DFT results

| Formula | Symmetry | Case | Method | Remark | Result | measured |
|---|---|---|---|---|---|---|
| Mg5Pt6Al | Immm | - | PBEsol | - | lowest zone-centre optic mode frequency (negative when imaginary) 82.37 cm-1 | - |
| CaAgAs | #62 | - | r2SCAN | - | As a-axis RMS displacement at 298 K 0.089 Å; u_rms(As) along b at 298 K 0.086 Å; rms thermal displacement of As atoms parallel to c at 298 K 0.090 Å | - |
| CsRb3H4Se4 | #1 | - | PBEsol | - | D_calc 3.352 g/cc; mean nearest-neighbour distance 2.031 Å; lattice constant a 7.139 Å; b 7.141 Å; c lattice constant 7.624 Å; average bond length from Cs to its 10 closest atoms 3.483 Å | - |
| C8H8N4O2 | P-1 | - | r2SCAN+rVV10 | - | effective mass of electrons 4.30 m_0 | - |
| Zr3Pd4Bi2Sb2 | #121 | - | HSE06 + spin-orbit coupling | - | S (undoped, τ ∝ 1/DOS, 600 K) -384 μV/K; S (undoped, τ ∝ 1/DOS, 900 K) -250 μV/K | - |
| Sc3Cu8 | #12 | - | r2SCAN | - | ε_1 at 633 nm -3.1; imaginary part of the dielectric function at 633 nm 15 | - |
| palladium selenite | #12 | Li_{i} center | DD-RSH-CAM | further charges may be stable | (+/0) CTL above the VBM 2.74 eV; (+/0) CTL below the CBM 0.99 eV | - |
| In2CO | #115 | - | PET-OMat-S (machine-learned potential) | - | lowest zone-centre optic mode frequency (negative when imaginary) 117.2 cm-1; average κ_L at 300 K 29.86 W/m-K; lattice thermal conductivity κ_⊥ (normal to c) at 300 K 33.48 W/m-K; lattice thermal conductivity κ_L along c at 300 K 22.60 W/m-K; mean phonon thermal conductivity κ_ph at 300 K, excluding phonon-isotope scattering 30.07 W/m-K | - |
| ZrCd | #123 | - | a learned potential, on slabs that it relaxed and DFT didn't | - | ⟨γ⟩_Wulff (MLIP-relaxed slabs, not DFT-relaxed) 1.75 J/m2; Wulff area fraction of the main facet family from slabs relaxed with a machine-learning potential but not with DFT 38 %; equilibrium morphology flatness from MLFF-optimised slabs without DFT re-optimisation 1; equilibrium crystal shape (ECS) elongation from MLFF-relaxed slabs without DFT relaxation 1.02; sphericity of the equilibrium crystal shape from slabs relaxed with a machine-learning potential rather than DFT 0.97 | - |
| CsOsCl6 | R-3m | - | r2SCAN+rVV10 | - | total magnetic moment per atom 0.00 Bohr magnetons per atom | - |
| CdBeO2(110) | #122 | terminated by O over CdBe, from the bulk band edges | HSE06 | - | surface electron affinity (EA) 3.92 eV | - |
| Sc2S1.5Se1.5 | #70 | random solid solution | r2SCAN | - | cell volume per atom 22.8 Å³ per atom | - |
| Al(HPO4)(H2PO4)·4H2O | #4 | - | r2SCAN+rVV10 shifted to the HSE06 gap | - | refractive index n for 589 nm light polarised at 39° to the c axis 1.53; RI at 589 nm (along b) 1.54; refractive index at 589 nm in a direction 23° from the a axis 1.56 | - |
| F-43m BeTe(100) on Fm-3m SrO(100) | - | - | r2SCAN+rVV10 with HSE06 band edges | - | VBO (BeTe relative to SrO) 2.76 eV; CBO (BeTe relative to SrO) 0.365 eV | - |
| B-vanadium pentoxide | #15 | ε_biax = +1.5% in the (010) plane | r2SCAN+D3(BJ)-ATM | - | cell volume per atom 10.3 Å³ per atom | unstrained V2O5 (Pmmn): volume 12.80 Å³/atom (292 K, diffraction) |
| SrIn2P2 | #194 | - | r2SCAN + spin-orbit coupling | The undoped crystal's own electrons and holes change the coefficient by 10 μV/K or more up to 10¹⁸ per cm³ at 900 K, and the second set's often at heavier doping and lower temperature too. Those values hang on the gap, and on giving electrons and holes the same relaxation time. r2SCAN usually makes a gap too narrow. HSE06 gives these bands a gap of 1.03 eV | intrinsic electrical conductivity in the a direction divided by the relaxation time at 600 K 0.00063 ×10¹⁸ per Ω m s; intrinsic electrical conductivity in the a direction divided by the relaxation time at 900 K 0.022 ×10¹⁸ per Ω m s; c-axis electrical conductivity per relaxation time σ/τ of the undoped material at 600 K 0.0015 ×10¹⁸ per Ω m s; c-axis electrical conductivity per relaxation time σ/τ of the undoped material at 900 K 0.045 ×10¹⁸ per Ω m s | - |
| SnSbSe2Br | #11 | - | r2SCAN+rVV10 | - | bromine electric field gradient (V_zz) -21.2 ×10²¹ V/m²; Br quadrupolar asymmetry parameter η_Q 0.09; magnitude of e²qQ/h at the Br site 158 MHz; highest ν_NQR(Br) 79.3 MHz | - |
| Sr4As2N | #139 | - | r2SCAN | - | mean N spin magnetic moment including the spin polarization it induces 0.52 μ_B | - |
| Co2PtNiAlSi | #24 | ε_biax = -1.5% in the (100) plane | HSE06 | - | cell volume per atom 13.0 Å³ per atom | - |
| YCu2 | Imma | - | revPBE+D3 | - | formation energy -0.17 eV/atom | - |
| Ca2MgTeO6 | C2/m | - | r2SCAN | - | hull distance 19 meV per atom; cohesive energy per atom 5.05 eV/atom; D_calc 4.65 g/cc; ΔE_f with SOC -2.524 eV/atom | - |
| rock-salt calcium telluride(110) | #225 | terminated by a half layer of CaTe over CaTe, from the bulk band edges | HSE06 | - | surface electron affinity (EA) 2.70 eV | CaTe (Fm-3m): surface electron affinity 3.53 eV (temperature dependence of conductivity and thermionic emission) |
| Ag6AsPS8 | Pm | -2.4% uniaxial strain along [100], other dimensions held | PBEsol | - | calculated direct band gap 0.689 eV | - |
| Pd8SnBi2 | #71 | - | r2SCAN | - | average atomic basin volume of palladium from Bader analysis 17.1 Å^3; average atomic basin volume of tin from Bader analysis 15.6 Å^3; average atomic basin volume of bismuth from Bader analysis 21.4 Å^3 | - |
| Lu2Si2O7 | C2/m | holes | r2SCAN + spin-orbit coupling | - | thermoelectric power at 300 K and a carrier density of 1e+18 cm⁻³ 720 μV/K; thermoelectric power at 300 K and a carrier density of 1e+19 cm⁻³ 522 μV/K; thermoelectric power at 300 K and a carrier density of 1e+20 cm⁻³ 328 μV/K; thermoelectric power at 300 K and a carrier density of 1e+21 cm⁻³ 162 μV/K | - |
| Tl2LaInCl6 | #14 | - | r2SCAN+rVV10 | - | thallium electric field gradient (V_zz) 4.09 ×10²¹ V/m²; Tl quadrupolar asymmetry parameter η_Q 0.73; lanthanum electric field gradient (V_zz) -1.93 ×10²¹ V/m²; La quadrupolar asymmetry parameter η_Q 0.31; magnitude of e²qQ/h at the La site 9.63 MHz; highest ν_NQR(La) 2.04 MHz | - |
| ThCl4 | I41/a | (100) surface, 12.9 Å film | r2SCAN | - | valence band maximum below the vacuum level 8.63 eV | - |
| Ba4NS | #12 | - | HSE06 | - | calculated E_g 0.00 eV | - |
| Sc8CP3Se4 | R-3m | - | r2SCAN | - | ε_1 at 633 nm 9.2; imaginary part of the dielectric function at 633 nm 6.5 | - |
| Mo2AlSb3 | #115 | keeping the Nb2AlSb3 lattice | PBEsol | - | c-axis resistivity–mean free path product 36.16 10⁻¹⁶ Ω m² | - |
| amorphous Ge31S38Te31 | - | - | r2SCAN+rVV10 | a learned potential made the glass | material density 4.093 g/cc; elastic modulus (E) 21.573 GPa; average atomic coordination 2.613; mean bond length ⟨d⟩ 2.415 Å; energy of formation ΔE_f -0.133 eV/atom | - |
| Y2Ir(001) | #62 | - | r2SCAN | - | r²SCAN adsorption energy E_ads of molecularly adsorbed N2 -1.62 eV | - |